Simulation summary

Compound & Space group & Case & Theory & Remark & Result & experiment \\
\hline
TaNb2B6 & R-3m & - & PET-OMAD-S (machine-learned potential) & - & S-wave velocity of the polycrystalline material 4.609 km/s; Θ_D (elastic) 726.9 K & - \\
ordered Hg0.5Zn0.5S & P3m1, #156 & - & PBEsol & - & hole conductivity effective mass (directional harmonic mean) 0.172 m_e; G_VRH 22.31 GPa; VRH Young's modulus 60.20 GPa; single-crystal elastic constant C11 91.12 GPa; single-crystal elastic constant C12 50.83 GPa & - \\
NiLaSb & P6_3/mmc, #194 & - & r2SCAN & - & cell volume per atom 23.8 Å3/atom & - \\
SbAsFeGaO6 & R3, #146 & m/n superlattice, m = 1, n = 1 & PBE & not the ground state & max. atomic spin moment m_s 3.607 μ_B & - \\
Zr2(CN2)N2 & P-3m1 & - & HSE06 & - & calculated min. direct gap 3.40 eV & - \\
MnYCsSe3 & Cmcm, #63 & - & HSE06 & - & calculated min. direct gap 3.03 eV & - \\
CdNiF5 & P-1 & - & r²SCAN+U & - & largest atomic magnetic moment 2.20 μ_B; μ_0M_s 0.25 T & - \\
Sn2GeC & P-4m2, #115 & - & PBE & - & density 5.946 g/cm³; mean nearest-neighbour distance 2.381 angstrom; average distance between C and its 4 nearest neighbours 2.309 angstrom; average distance between Ge and its 4 nearest neighbours 2.597 angstrom & - \\
RbSbO2 & C2/c, #15 & - & PBEsol & - & calculated min. direct gap 2.15 eV & - \\
ZrPO3N & C2/m & - & r²SCAN+D4 & - & cell volume per atom 10.8 Å3/atom & - \\
AlN3Cl2 & P-1, #2 & - & r²SCAN+rVV10 & - & lowest optical phonon frequency 101 cm^-1; highest phonon frequency at Γ with the non-analytical term correction 2383 cm^-1; total bandwidth of hyperbolic dispersion 412 cm^-1; lowest polar phonon frequency 196 cm^-1 & - \\
VCrO3 & R3c, #161 & - & r²SCAN+rVV10 & - & cell volume per atom 9.7 Å3/atom & - \\
Al4IrCeSi2 & P4/mmm, #123 & - & r2SCAN & - & density 5.73 g/cm³; energy relative to competing phases -64 meV/atom; cohesive energy 5.05 eV atom⁻¹; density of states at the Fermi energy 0.31 per eV per atom & - \\
NiCoFeMn & F-43m, #216 & - & PBE & - & formation energy per atom 0.01 eV atom⁻¹ & - \\
C3Si5 & P-4m2 & - & LDA & - & cell volume per atom 12.0 Å3/atom & - \\
TaWTiC & P-6m2, #187 & - & r2SCAN & - & formation energy per atom -0.30 eV atom⁻¹ & - \\
RuBaAsF & P4/nmm, #129 & - & r2SCAN & - & density 6.71 g/cm³; energy relative to competing phases -13 meV/atom; cohesive energy 5.11 eV atom⁻¹; density of states at the Fermi energy 0.17 per eV per atom & - \\
Cu2Si2PN5 & Cmc21 & - & r2SCAN & - & density 4.79 g/cm³; energy relative to competing phases 105 meV/atom; cohesive energy 5.05 eV atom⁻¹ & - \\
T1-Mo5Si3 & - & - & r2SCAN & - & formation energy per atom -0.40 eV atom⁻¹ & formation enthalpy -314 kJ/mol, or -0.407 eV per atom (at 298 K, by combustion calorimetry) \\
YNaFr2F6 & Fm-3m, #225 & - & HSE06 & - & cell volume per atom 19.6 Å3/atom & - \\
IF7 & Pmn21 & - & r²SCAN+rVV10 & - & frequency ω of the phonon with the highest Raman intensity 619 cm^-1; dS/dΩ of the strongest Raman line with ω > 50 cm⁻¹ 105.8 10⁻⁹ per cm and steradian; total Raman scattering efficiency above 50 cm⁻¹ (excluding LO modes) 300.1 10⁻⁹ per cm and steradian; integrated intensity of the strongest Raman peak relative to the total above 50 cm⁻¹ (LO modes excluded) 35 %; ω_max(Γ) without LO-TO splitting 713 cm^-1 & - \\
VB2 & P6/mmm, #191 & in the TaB2 lattice & PET-OMat-S (machine-learned potential) & - & single-crystal elastic constant C44 105.5 GPa; Voigt-Reuss-Hill Poisson ratio ν_VRH 0.106; aggregate compressional wave velocity V_P 8.461 km/s; S-wave velocity of the polycrystalline material 5.619 km/s; Θ_D (elastic) 872.7 K & unstrained VB2 (P6/mmm): Debye temperature 880 K \\
NaIF4 & I4/mcm & - & r2SCAN & - & electronic part of the relative permittivity (ε_el) 2.48; frequency of the lowest Γ-point optical mode 25 cm^-1; highest phonon frequency at Γ with the non-analytical term correction 535 cm^-1; lowest polar phonon frequency 25 cm^-1; birefringence Δn at zero frequency 0.050 & - \\
CaPt3Al2 & P6/mmm & - & PBE & - & density 10.43 g/cm³; energy relative to competing phases -22 meV/atom; cohesive energy 5.26 eV atom⁻¹; density of states at the Fermi energy 0.22 per eV per atom & - \\